First-principles data

| crystal | space group | system | method | remark | result | experiment |
|---|---|---|---|---|---|---|
| ordered MoS1.5Se0.5 | P21/m | nanosheet, 3-layer-thick film | HSE06 | doubtful | E_vac − E_CBM 3.9 eV | - |
| Mo3Nb2 | R-3m | - | PET-OMat-S (machine-learned potential) | - | lowest optical phonon frequency at Γ (imaginary shown as negative) 193.7 cm-1 | - |
| magnesium tin nitride | R3m | neutral Mg on the Sn site, 28-atom simulation cell, with respect to the elemental phases | SevenNet-l3i5 (machine-learned potential) | - | formation enthalpy 0.7 eV | - |
| rock-salt strontium sulphide | - | biaxially strained by +3.6% in the (001) plane | GW (G₀W₀@LDA) | - | computed minimum vertical band gap 4.652 eV | unstrained SrS (NaCl type, Fm-3m): smallest direct gap = 4.83 eV (single crystal, 2 K, direct gap at X point) |
| Cl6SnTh | P-6 | In replacing Sn | the study of a defect (r²SCAN+rVV10, against HSE06's band edges) | - | defect formation energy for a midgap Fermi level, minimized over the allowed atomic chemical potentials 0.49 eV; classical capture barrier 0.35 eV | - |
| rutile palladium dioxide | - | - | r2SCAN | - | volumetric mass density 7.16 g/cm³; energy relative to competing phases 47 meV/atom; cohesive energy Ec 3.66 eV per atom; Fermi-level density of states 0.64 per eV per atom | density = 7.44 g/cm³ (rutile, powder, pycnometric) |
| rock-salt zirconium mononitride | Fm-3m | - | r2SCAN | - | N(E) within ~0.2 eV of EF 0.324 states/eV per atom; average vF 10.47 10⁵ m/s; unscreened plasma energy averaged over polarisation directions 8.908 eV; direction-averaged ρλ 6.685 10⁻¹⁶ Ω m² | ZrN (Fm-3m): plasma energy = 7.66 eV (film, 295 K, Drude-Lorentz fit to published optical spectra) |
| Ba3O5Zr | I4/mcm | - | r2SCAN | - | atomic volume 19 Å³/atom | - |
| beryllium carbonate | Ama2 | - | r2SCAN | - | ΔEf -2.1 eV per atom | BeCO3 (phase not stated): formation enthalpy = -1025.1 kJ/mol, or -2.1248 eV/atom (298.15 K) |
| SrZn2 | Imma | - | PBEsol | - | atomic volume 23 Å³/atom | volume = 24.28 Å³/atom (diffraction) |
| NiY | Cmcm | - | r2SCAN | - | ΔEf -0.4 eV per atom | - |
| F6KRb2Y | Fm-3m | - | HSE06 | - | ΔEf -3.4 eV per atom | - |
| KLiS | P4/nmm | - | r2SCAN | - | atomic volume 22 Å³/atom | - |
| 1T-SSeSn | - | +3% biaxial (0001) strain at constant perpendicular cell length | PBE+D3(BJ) | - | lowest optical phonon frequency at Γ (imaginary shown as negative) 137.2 cm-1 | - |
| LuRe2BC | Cmcm | compare: mixture | LDA | - | V0 (LDA) 12.61 Å³/atom; LDA-calculated formation enthalpy ΔHf at 0 K -0.409 eV per atom | - |
| Bi2Gd | P4/nmm | - | r2SCAN | - | ΔEf -0.6 eV per atom | - |
| BiGaN2 | P-4m2 | - | PET-MAD-S 1.6 (machine-learned potential) | - | lowest optical phonon frequency at Γ (imaginary shown as negative) 126.6 cm-1 | - |
| AgBiOCl2 | P21/m | - | r²SCAN+rVV10 | - | B0 56 GPa | - |
| Al3C3Zr | R3m | - | r2SCAN | - | volumetric mass density 4.21 g/cm³; energy relative to competing phases 68 meV/atom; cohesive energy Ec 6.01 eV per atom; Fermi-level density of states 0.15 per eV per atom | - |
| Ru4GeSi3 | R3 | Al substituting for Ge, 1 in 4 | PBEsol | - | energy of substitution -0.5 eV | - |
| L12 TiZn3 | - | - | PBE | - | volumetric mass density 6.72 g/cm³; energy relative to competing phases -38 meV/atom; cohesive energy Ec 2.35 eV per atom; Fermi-level density of states 0.82 per eV per atom | - |
| MgNa2Sn (10-10) surface | P63/mmc | slab thickness = 8.7 Å | PBEsol | - | mean nearest-neighbor separation 2.967 Å; film thickness (nucleus to nucleus) 7.442 Å; closest atom–atom distance 2.781 Å | - |
| rhombohedral bismuth(III) selenide | - | nanosheet, 2-layer-thick film | HSE06@PBE | - | computed Eg 1.0 eV | Bi2Se3 (tetradymite-type, 6 quintuple layers, R-3m): optical gap = 0.5 eV (few layers, film, 6 layers, optical absorption) |
| AlCu | P2/m | - | PBEsol | - | N(E) within ~0.2 eV of EF 0.325 states/eV per atom | - |
| LiAsSe2 | Cc | - | r2SCAN | - | ε∞ 11.14 | - |
| AsFeGe2O8 | Immm | - | r²SCAN+U | - | computed minimum direct energy gap 1.65 eV | - |
| rhombohedral molybdenum diboride | - | - | r2SCAN | - | bulk resistivity × MFP, c direction 6.746 10⁻¹⁶ Ω m² | - |
| CaCoH5Th | I4mm | - | r2SCAN | - | computed minimum direct energy gap 0.10 eV | - |
| tantalum oxyphosphate | Cc | - | HSE06 | - | net spin moment 0.0 Bohr magnetons per atom | - |
| YbAg4 | I4/m | - | r2SCAN | - | B0 78 GPa | - |
| CuSi2P3 | Cmc21 | - | r²SCAN+rVV10 | - | volumetric mass density 3.32 g/cm³; energy relative to competing phases 9 meV/atom; cohesive energy Ec 4.33 eV per atom | - |
| NiAs-type palladium monotelluride | - | - | r2SCAN | - | volumetric mass density 8.94 g/cm³; cohesive energy Ec 3.54 eV per atom; Fermi-level density of states 0.53 per eV per atom | density = 9.18 g/cm³ (kotulskite, nickeline type), cohesive energy = 626 kJ/mol (heats of formation) |